DFT results

With r²SCAN, we obtain for CuPd6Sc [Fm-3m] a V_zz(Sc) of 0.00 ×10²¹ V/m², a V_zz(Pd) of 10.1 ×10²¹ V/m², an electric field gradient asymmetry η at the palladium nucleus of 0.20, a magnitude of e²qQ/h at the Pd site of 162 MHz, a highest Pd NQR frequency of 48.1 MHz and a V_zz(Cu) of 0.00 ×10²¹ V/m².

Calculations on Pna21 ZnSiN2(010) on Pna21 MgSiN2(010) with r²SCAN+rVV10 yield an interfacial work of separation of 4.84 J/m^2, a shortest nearest-neighbor distance across the interface of 1.75 Å and an interface dipole (ID) of 0.978 eV.

With r²SCAN, we obtain for LiNi4Ga3Rh4O16 [P-4m2] an enthalpy of formation of -1.37 eV per atom.

Calculations on Pd8Ti2Y [C2/m] with r²SCAN yield an interband imaginary permittivity ε″ at 3 eV of 20 and an interband imaginary permittivity ε″ at 5 eV of 8.2.

Calculations on B12Cs3H12I [R-3m] (for T = 300 K) with r²SCAN yield a median MFP of heat-carrying phonons of 3.6 nm and a v_median of heat-carrying phonons of 1.4 km/s.

With r²SCAN, we obtain for Ag2Co2In3Sb3 [P3m1] ([1-100] axis strained uniaxially by -2.4%) a density of electronic states g(E) within roughly 0.2 eV on either side of the Fermi level of 0.495 states/eV per atom, a ΔE vs. the undeformed cell of 2.214 meV/atom and an axial stress under uniaxial loading (tensile positive) of -1.458 GPa.

With HSE06, we obtain for Bi6NbO8Cl7 [P21/m] a calculated band gap of 2.56 eV.

Calculations on CaPtZn11 [C2/m] with r²SCAN yield a hyperbolic window width of 0.00 eV and a mean interband ε″ (800–2500 nm) of 60.

With r²SCAN with HSE06 band edges, we obtain for Cl on O's site in BiVO4 [Pbcn] (site 8d at 0.15 0.31 0.04) (remark: further charges may be stable) a luminescence band width at room temperature for capture of a hole by the defect with charge 0 of 0.62 eV.

With PBEsol, we obtain for Cr4Ru [I4/m] (remark: without LO-TO splitting) a highest Γ-point phonon frequency of 309 cm⁻¹.

Calculations on interfacial Mn occupying Ga or In lattice sites in the In0.5Ga0.5P/GaAs(001) heterostructure (1.56×10¹⁴/cm²) with HSE06 yield a site energy when replacing gallium in the interior of GaAs, with the main interface site taken as zero of 0.20 eV, an impurity energy on the Ga sublattice in the first atomic plane of In0.5Ga0.5P, referenced to the principal interfacial site of 0.00 eV and a site energy when replacing gallium in the interior of In0.5Ga0.5P, with the main interface site taken as zero of 0.11 eV.

With r²SCAN, we obtain for MoNiZr4 [F-43m] an unscreened intraband plasma energy of 1.51 eV, a first (lowest) plasmon energy of 17.98 eV, a LSPR quality factor −ε′/ε″ (λ = 633 nm) of 0.09, an opaque-surface solar absorptance α_sol of 39 %, a visible light transmittance of a 10 nm film of 19 % and a mean interband ε″ (800–2500 nm) of 51.

Measurements on FeP4 (P21/c) find a band gap of 0.32 eV (monoclinic, 300 K, thermal gap, twice the resistivity activation energy, resistivity vs temperature). Calculations on alpha-FeP4 with r²SCAN+D4 yield a calculated band gap of 1.24 eV.

Calculations on the Hf11N12(01-12) surface [R-3m] with r²SCAN yield a surface energy σ of 2.29 J/m^2.

With PBEsol, we obtain for Ag4BrCl2I [I-4] a m_e* of 0.20 m0.

In experiments on Pd16S7 (I-43m), the volume is 15.48 Å³/atom (diffraction). Calculations on vasilite (Pd16S7) with r²SCAN yield a cell volume per atom of 15.8 Å³ per atom.

With r²SCAN with spin–orbit coupling, we obtain for CoNi4Ru [C2/m] a m_orb(Co) for M ∥ b of 0.074 μ_B.

With r²SCAN, we obtain for CuGePS [R3m] (for T = 600 K) a lattice thermal conductivity κ_L of an individual 100 nm crystallite along the a axis of 4.9 W/(m·K), a single-grain lattice thermal conductivity κ_l (b axis, 100 nm grain) of 4.9 W/(m·K) and a lattice thermal conductivity along the c axis within a single 100 nm grain of 3.7 W/(m·K).

Calculations on La3Ni4Sn4 [Immm] with r²SCAN yield an unscreened intraband plasma energy of 3.01 eV, a lowest principal unscreened plasma frequency of 2.30 eV, a first (lowest) plasmon energy of 13.04 eV, an opaque-surface solar absorptance α_sol of 49 %, a visible light transmittance of a 10 nm film of 37 % and a hyperbolic window width of 0.00 eV.

Calculations on CGaGeNOZn [P3m1] with HSE06 yield an enthalpy of formation of -0.55 eV per atom.

Calculations on silicon calcium zirconium boron oxide glass (Si0.55Ca0.2Zr0.17B0.08O1.76) with r²SCAN+rVV10 (remark: a learned potential made the glass) yield a density of 2.94 g/cm3.

Measurements on BaZr0.5Sn0.5O3 (alloy, Pm-3m) find a band gap of 4.2 eV (UV-vis diffuse reflectance at room temperature). With revPBE0, we obtain for Ba2ZrSnO6 [I4/m] a calculated smallest valence-to-conduction band gap at the same k-point of 6.750 eV.

With r²SCAN, we obtain for CuS2Sc [C2/m] a square root of the per-axis mean-square displacement (MSD) of Cu at 298 K of 0.110 Å, a square root of the per-axis mean-square displacement (MSD) of Sc at 298 K of 0.085 Å and a square root of the per-axis mean-square displacement (MSD) of S at 298 K of 0.082 Å.

With r²SCAN, we obtain for Bi4Ir4Se3Te [R3] a lowest Γ-point phonon frequency excluding acoustic modes (imaginary reported as negative) of 80.33 cm⁻¹.

With r²SCAN, we obtain for AlCrRuZr [F-43m] a nearest-neighbour bond length d(Cr–Al) of 2.73 Å, a nearest-neighbour bond length d(Zr–Cr) of 2.73 Å and a nearest-neighbour bond length d(Zr–Ru) of 2.73 Å.

With r²SCAN, we obtain for Lu2Mn3Si [R-3m] a bulk elastic modulus of 73 GPa.

In the lab, Ca3Fe2O12Si3 (Ia-3d) shows a density of 3.8 g/cm³ (andradite, specific gravity). With r²SCAN+U, we obtain for andradite garnet Ca3Fe2O12Si3 an energy above hull (E_hull) of 0.0 meV/atom and a density of 3.84 g/cm3.

With r²SCAN, we obtain for AgBPdPt2 [P4/mmm] an interband imaginary permittivity ε″ at 3 eV of 8.3 and an interband imaginary permittivity ε″ at 5 eV of 4.8.

With r²SCAN+rVV10, we obtain for Au2O10Se3 [Cmc21] a magnetization M of 0.00 Bohr magnetons per atom.

Calculations on ScSe3 [P21/m] with optB86b-vdW yield a cell volume per atom of 23.1 Å³ per atom.

Calculations on a film of TaPd3 on CdZnTe2(110) with r²SCAN with HSE06 band edges (remark: this method failed its lab check) yield an n-type barrier height of 0.71 eV and a p-type barrier height of 0.77 eV.

With r²SCAN, we obtain for Ba3Au2In4 [C2/m] a σ_abs/V for a small spherical nanoparticle in water at λ = 400–700 nm of 21 μm²/μm³ and a σ_abs/V for a small spherical nanoparticle in water at λ = 700–1350 nm of 5.4 μm²/μm³.